RhGe in Pnma / HSE06+D3 / formation energy -0.80 eV/atom [observed: formation enthalpy = -113.8 kJ/mol (direct synthesis calorimetry)]
orthorhombic Bi2NiRuO8 in Cmmm, no. 65 / r2SCAN+U / electrons per atom (filled shells, Bi 6s) 1.1 / band centre from the valence band top (filled shells, Bi 6s) -9.82 eV / electrons per atom (filled shells, Bi 6p) 1.1 / band centre from the valence band top (filled shells, Bi 6p) -5.33 eV / electrons per atom (filled shells, Ni 3d) 8.1 / band centre from the valence band top (filled shells, Ni 3d) -3.30 eV